DFT results

## Ca2MgAg3 (space group P-3m1)
r2SCAN meta-GGA results
reflectance at 450 nm: 71 %
reflectance at 550 nm: 83 %
reflectance at 633 nm: 85 %
reflectance at 650 nm: 85 %

## InSe2 (space group P1)
HSE06 hybrid DFT results
crystal density: 4.958 g/cm³
mean NN distance: 2.498 Å
lattice constant a: 4.116 Å
unit-cell parameter b: 6.409 Å
unit-cell edge length c: 7.449 Å
avg. NN distance at the In site (4 neighbors): 2.620 Å

## ScCd2TaO6 (space group P4/mmm)
DFT (PBEsol) results
D(E) averaged from about 0.2 eV below to about 0.2 eV above EF: 0.166 states/eV per atom

## SrCa7Mn6Cr2O23 (space group P1)
r2SCAN+U results
formation energy relative to the convex hull: 55 meV atom⁻¹
crystal density: 4.56 g/cm³

## TiOs (space group R-3m)
PET-OMAD-S (machine-learned potential) results
volume per atom: 14.3 A^3/atom
lab value: TiOs (Pm-3m): volume 14.47 Å³/atom (diffraction)

## V3O7 (space group I4/mmm)
r2SCAN meta-GGA results
crystal density: 3.80 g/cm³
formation energy with respect to competing phases: 5 meV atom⁻¹
atomization energy per atom: 5.92 eV/atom
DOS(EF): 0.11 per eV per atom
lab value: V3O7 (C2/c): density 3.58 g/cm³

## La2PdPt3Si4 (space group P-4m2)
r2SCAN meta-GGA results
mean atoms-in-molecules (AIM) basin volume for La: 20.1 Å^3
mean atoms-in-molecules (AIM) basin volume for Pd: 18.9 Å^3
mean atoms-in-molecules (AIM) basin volume for Pt: 23.7 Å^3
mean atoms-in-molecules (AIM) basin volume for Si: 13.1 Å^3

## Na3Sc2NpS6 (space group C2/m)
r2SCAN meta-GGA results
electron DOS effective mass: 1.4 m_0
effective conduction band density of states (300 K): 4.3e+19 cm^-3
energy offset of the next same-spin conduction band: 0.03 eV
effective hole mass: 7.8 m_0
m*_DOS,h: 7.0 m_0
300 K effective density of valence-band states NV: 4.7e+20 cm^-3

## Ba3V1.5As0.5O8 (space group R-3m), random alloy
HSE06 hybrid DFT results
calculated band gap: 5.47 eV

## Ag2Te4O11 (space group P-1)
r2SCAN meta-GGA results
effective mass of holes at 9° to the b-axis: 5.5 m_0
m*h (17° off [101]): 11 m_0
hole effective mass at 26 degrees from the direction perpendicular to the bc plane: 20 m_0

## La2CuRhO6 (space group P21/m)
r2SCAN+U results
La 5d PDOS at EF (states/eV/La atom): 0.025
La 4f PDOS at EF (states/eV/La atom): 0.011
Cu 3d PDOS at EF (states/eV/Cu atom): 0.072
Rh 4d PDOS at EF (states/eV/Rh atom): 0.89
O 2p PDOS at EF (states/eV/O atom): 0.14

## LaMn2AlGaSi (space group P4mm)
DFT (PBEsol) results
remark: without LO-TO splitting
highest phonon wavenumber at q = 0 (without LO–TO splitting): 519 1/cm

## TiNb3N4 (space group Pm-3m)
PBEsol+DMFT at 600 K results
magnetic-ion PDOS normalized to the total DOS at the poorer DMFT gap edge (0 when the gap is absent or determined by a wide band): 0.00 %

## CuCoCrF6 (space group P-31c)
r2SCAN+U results
formation energy relative to the convex hull: 111 meV atom⁻¹
crystal density: 4.48 g/cm³

## elpasolite Rb2NaCrF6
r2SCAN+U results
remark: the magnetic order is undecided
largest site-resolved magnetic moment: 2.41 μB
magnetisation μ0M: 0.24 T
energy change from FM to the most stable non-FM ordering: 0.0 meV per magnetic atom

## Y4AuAl12 (space group Im-3m)
r2SCAN meta-GGA results
volume per atom: 19.1 A^3/atom